Q: What does r2SCAN give for tetragonal ZnInAlS4 [I-4] (+3% equibiaxial strain in (100), other strain components zero)?
A: The static dielectric constant is 8.5.

As measured, Ba2GdNbO6 (I4/m) has a static permittivity of 40 (Hakki-Coleman resonator).
Task: estimate the r²SCAN+D3, with HSE06's ε∞ result for tetragonal Ba2GdNbO6 [I4/m].
Answer: static dielectric constant 43.0

Task: estimate the r2SCAN result for monoclinic NaAl2S3I [Cm] ((001) biaxial strain, ε = -0.75%).
Answer: static dielectric constant 6.5

Q: What does r2SCAN give for ZnGa2TeO6 [C2/c]?
A: The static dielectric constant is 15.1.

Q: What does r2SCAN give for triclinic Ge7Si25 [P1]?
A: The static dielectric constant is 12.3.

Q: What does r²SCAN and r²SCAN+rVV10 give for tetragonal DyAgTe2 [P-42_1m]?
A: The static dielectric constant is 17.7.

Task: estimate the r2SCAN result for rhombohedral CsNaLiLaI6 [R3].
Answer: static dielectric constant 8.7

Q: What does PBEsol give for monoclinic BaSrZr3O8 [Cm]?
A: The static dielectric constant is 17.3.

As measured, KVO3 (Pbcm) has a static permittivity of 9.5 (single crystal, along c).
Task: estimate the revPBE+D3 result for orthorhombic KVO3 [Pbcm].
Answer: static dielectric constant 11.1

Q: What does r2SCAN give for monoclinic Sr4Ca2P3At3 [C2/m]?
A: The static dielectric constant is 11.5.

In the lab, Na2WO4 (Fd-3m) shows a static permittivity of 5.7 (ceramic, microwave frequency, cold sintered, optimized sintering and heat treatment).
Q: What does r2SCAN give for Na2WO4 [R-3]?
A: The static dielectric constant is 4.2.

Experimentally, BiSbO4 (C2/c) has a static permittivity of 20.1 (powder, dielectric measurement at 1 MHz).
Q: What does BLYP give for kyawthuite (BiSbO4)?
A: The static dielectric constant is 20.1.

Task: estimate the r2SCAN result for monoclinic AlScN2 [C2/m] ((100) biaxial strain, ε = +1.5%).
Answer: static dielectric constant 63.9

Q: What does r²SCANh give for LaGaTe2 [R-3m]?
A: The static dielectric constant is 28.0.

Q: What does r2SCAN give for orthorhombic Ca3CdO4 [Cmmm]?
A: The static dielectric constant is 14.7.

Task: estimate the PBEsol result for tetragonal Ca4PBiO [I4mm] (remark: doubtful).
Answer: static dielectric constant 24.2